1. Ag1 Rb1 Se4 (space group P2<sub>1</sub>2<sub>1</sub>2<sub>1</sub>): r2SCAN+rVV10 C<sub>11</sub> 50.8 GPa, C<sub>12</sub> 13.3 GPa, C<sub>13</sub> 9.3 GPa, C<sub>22</sub> 28.4 GPa, C<sub>23</sub> 12.9 GPa, C<sub>33</sub> 32.3 GPa
2. hydrogenated amorphous silicon, with 10% H, Al<sub>Si</sub>, mean over sites: HSE06 (remark: this method missed its lab check in oxides; a learned potential made the glass; only 1 of 6 sites gave a value) vertical trap level above the valence band edge for q = -1 → 0 0.46 eV, vertical charge transition level below the CBM, charge -1 to 0 1.09 eV
3. As12 Fe4 Pr1 (space group Im-3): r2SCAN band center ε_4p − E<sub>F</sub> of occupied As states -3.38 eV
4. Pm-3m TmTl(100) on C2/m Ga2O3(100): r2SCAN+rVV10 with HSE06 band edges (remark: this method failed a lab check: a barrier's change between two metals on one substrate; 4f levels left out) Φ<sub>Bp</sub> 4.17 eV
5. barium tantalum oxynitride (space group P4mm): HSE06 calculated band gap 2.60 eV [experiment: BaTaO2N (cubic perovskite, Pm-3m): band gap 1.8 eV (powder, diffuse reflectance)]
6. Mo1 O12 Sr4 Ti3 (space group C2/m): HSE06 calculated band gap 0.91 eV
7. Be11 Ni1 Se12 (space group Fdd2): r2SCANh total magnetic moment per atom 0.00 μB/atom
8. Zr2Nb2CN (space group P3m1): PET-OMAD-S (machine-learned potential) atomic volume 14.9 Å³/atom